{"compound": "BaAu5", "space_group": "#191", "method": "PBEsol, quasi-harmonic to first order, at constant pressure, with the electrons' part, if any", "heat capacity at constant pressure at 300 K by PBEsol [J/(mol K)]": 154.2}
{"compound": "PaRh2P2", "space_group": "P-3m1", "method": "PBEsol, quasi-harmonic to first order, at constant pressure, with the electrons' part, if any", "heat capacity at constant pressure at 300 K by PBEsol [J/(mol K)]": 116.0}
{"compound": "Ti3SiC2 MAX phase", "observed": "heat capacity 110 J/(mol K) (polycrystal, 295 K)", "method": "PBEsol, quasi-harmonic to first order, at constant pressure, with the electrons' part, if any", "heat capacity at constant pressure at 300 K by PBEsol [J/(mol K)]": 112.8}
{"compound": "PrRuC2", "space_group": "#38", "method": "PBEsol, quasi-harmonic to first order, at constant pressure, with the electrons' part, if any", "heat capacity at constant pressure at 300 K by PBEsol [J/(mol K)]": 79.6}
{"compound": "Zr2SnC MAX phase", "method": "PBEsol, quasi-harmonic to first order, at constant pressure, with the electrons' part, if any", "heat capacity at constant pressure at 300 K by PBEsol [J/(mol K)]": 86.8}
{"compound": "Li4Br3Cl", "space_group": "I-42m", "method": "PBEsol, quasi-harmonic to first order, at constant pressure, with the electrons' part, if any", "heat capacity at constant pressure at 300 K by PBEsol [J/(mol K)]": 184.8}
{"compound": "K6Po2Te", "space_group": "I4/mmm", "method": "PBEsol, quasi-harmonic to first order, at constant pressure, with the electrons' part, if any", "heat capacity at constant pressure at 300 K by PBEsol [J/(mol K)]": 228.6}
{"compound": "LiSc2CoSi2", "space_group": "#189", "method": "PBEsol, quasi-harmonic to first order, at constant pressure", "heat capacity at constant pressure at 300 K by PBEsol [J/(mol K)]": 133.8}
{"compound": "SrAg2Si2", "space_group": "#139", "method": "PBEsol, quasi-harmonic to first order, at constant pressure", "heat capacity at constant pressure at 300 K by PBEsol [J/(mol K)]": 120.5}
{"compound": "NaZr3N4", "space_group": "#221", "method": "PBEsol, quasi-harmonic to first order, at constant pressure, with the electrons' part, if any", "heat capacity at constant pressure at 300 K by PBEsol [J/(mol K)]": 160.8}
{"compound": "RhIrO4", "space_group": "#14", "method": "PBEsol, quasi-harmonic to first order, at constant pressure, with the electrons' part, if any", "heat capacity at constant pressure at 300 K by PBEsol [J/(mol K)]": 106.8}
{"compound": "HoRu2P2", "space_group": "#139", "method": "PBEsol, quasi-harmonic to first order, at constant pressure", "heat capacity at constant pressure at 300 K by PBEsol [J/(mol K)]": 113.5}
{"compound": "Re2H", "space_group": "#164", "method": "PBEsol, quasi-harmonic to first order, at constant pressure", "heat capacity at constant pressure at 300 K by PBEsol [J/(mol K)]": 56.1}
{"compound": "C14 Laves phase Na2Ba", "method": "PBEsol, quasi-harmonic to first order, at constant pressure, with the electrons' part, if any", "heat capacity at constant pressure at 300 K by PBEsol [J/(mol K)]": 78.3}
{"compound": "rock-salt CaS", "space_group": "Fm-3m", "observed": "heat capacity 47.4 J/(mol K) (300 K)", "method": "PBEsol, quasi-harmonic to first order, at constant pressure, with the electrons' part, if any", "heat capacity at constant pressure at 300 K by PBEsol [J/(mol K)]": 46.8}
{"compound": "CaNbN2", "space_group": "#166", "method": "PBEsol, quasi-harmonic to first order, at constant pressure", "heat capacity at constant pressure at 300 K by PBEsol [J/(mol K)]": 82.4}